[r²SCAN] apatite-type barium chloroarsenate (remark: without LO-TO splitting): highest optical phonon frequency at Γ = 851 cm⁻¹
[SevenNet-l3i5 (machine-learned potential)] Ti6InSn in #200 (remark: without LO-TO splitting): highest optical phonon frequency at Γ = 219 cm⁻¹
[MACE-MPA-0 (machine-learned potential)] Ga4In2PSb5 in P3m1 (remark: without LO-TO splitting): highest optical phonon frequency at Γ = 328 cm⁻¹
[HSE06+D3] tungsten disulphide in #194 (remark: without LO-TO splitting): highest optical phonon frequency at Γ = 471 cm⁻¹; vs lab value: highest zone-centre phonon = 438 cm⁻¹ (at 300 K, by infrared reflectance, on a pressed pellet)
[r²SCAN] SrRhTeO6 in #163 (remark: without LO-TO splitting): highest optical phonon frequency at Γ = 692 cm⁻¹
[r²SCAN] TaVTi4Ga2 in #139, under biaxial strain of +1% in the (001) plane (remark: without LO-TO splitting): highest optical phonon frequency at Γ = 278 cm⁻¹
[PET-OMat-S (machine-learned potential)] YZn2Al2 in I4/mmm (remark: without LO-TO splitting): highest optical phonon frequency at Γ = 289 cm⁻¹
[r²SCAN] hcp lutetium (remark: without LO-TO splitting): highest optical phonon frequency at Γ = 108 cm⁻¹
[r²SCAN] AgCuIn2S4 in #82 (remark: without LO-TO splitting): highest optical phonon frequency at Γ = 319 cm⁻¹
[r2SCAN+U] monoclinic cobalt metavanadate (remark: without LO-TO splitting): highest optical phonon frequency at Γ = 932 cm⁻¹
[PET-MAD-S 1.6 (machine-learned potential)] YRhC2 in Amm2, +2% uniaxial strain along [010] (remark: without LO-TO splitting): highest optical phonon frequency at Γ = 1405 cm⁻¹
[r²SCAN] Sc4PAs3 in #65, under uniaxial strain of +3% in the [010] direction (remark: without LO-TO splitting): highest optical phonon frequency at Γ = 294 cm⁻¹
[r2SCAN+U+rVV10] K2Mo2O5(C2O4)2·2H2O in P21/c (remark: without LO-TO splitting): highest optical phonon frequency at Γ = 3435 cm⁻¹
[r²SCAN] aluminum in #166 (remark: without LO-TO splitting): highest optical phonon frequency at Γ = 431 cm⁻¹
[r²SCAN] B19 WIr (remark: without LO-TO splitting): highest optical phonon frequency at Γ = 186 cm⁻¹
[r²SCAN] Gd5Y11O24 in #1 (remark: without LO-TO splitting): highest optical phonon frequency at Γ = 585 cm⁻¹
[SevenNet-0 (machine-learned potential)] BaMnP in #129 (remark: without LO-TO splitting): highest optical phonon frequency at Γ = 321 cm⁻¹
[r²SCAN] Ga5AsSb4 in #160 (remark: without LO-TO splitting): highest optical phonon frequency at Γ = 251 cm⁻¹
[r²SCAN] Ta2Ni in Fmmm (remark: without LO-TO splitting): highest optical phonon frequency at Γ = 225 cm⁻¹
[HSE03] BaSc2Y in #123 (remark: without LO-TO splitting): highest optical phonon frequency at Γ = 176 cm⁻¹
[SevenNet-l3i5 (machine-learned potential)] Mo5W4Al in #123 (remark: without LO-TO splitting): highest optical phonon frequency at Γ = 277 cm⁻¹
[vdW-DF2] KSrBi in F-43m (remark: without LO-TO splitting): highest optical phonon frequency at Γ = 117 cm⁻¹
[PBEsol] MnPt2Co3 in C2/m (remark: without LO-TO splitting): highest optical phonon frequency at Γ = 272 cm⁻¹
[PET-OMat-S (machine-learned potential)] Ga2SbSe in R-3m (remark: without LO-TO splitting): highest optical phonon frequency at Γ = 147 cm⁻¹
[PBEsol] V2Mn3Si in #166 (remark: without LO-TO splitting): highest optical phonon frequency at Γ = 584 cm⁻¹
[r2SCAN+rVV10] barium diselenide in #15 (remark: without LO-TO splitting): highest optical phonon frequency at Γ = 235 cm⁻¹
[PBEsol] Fr2Mn2BrCl5 in #38, under uniaxial strain of +1.6% in the [100] direction (remark: not the ground state; without LO-TO splitting): highest optical phonon frequency at Γ = 266 cm⁻¹
[PBEsol] CdZn3Se2Te2 in R3m (remark: without LO-TO splitting): highest optical phonon frequency at Γ = 222 cm⁻¹
[HSE06] Ca2YO3 in #164 (remark: without LO-TO splitting): highest optical phonon frequency at Γ = 453 cm⁻¹
[HSE06] CsCu2F3 in #71 (remark: without LO-TO splitting): highest optical phonon frequency at Γ = 468 cm⁻¹
[r2SCAN+D3(BJ)] LaHI2 in #160 (remark: without LO-TO splitting): highest optical phonon frequency at Γ = 872 cm⁻¹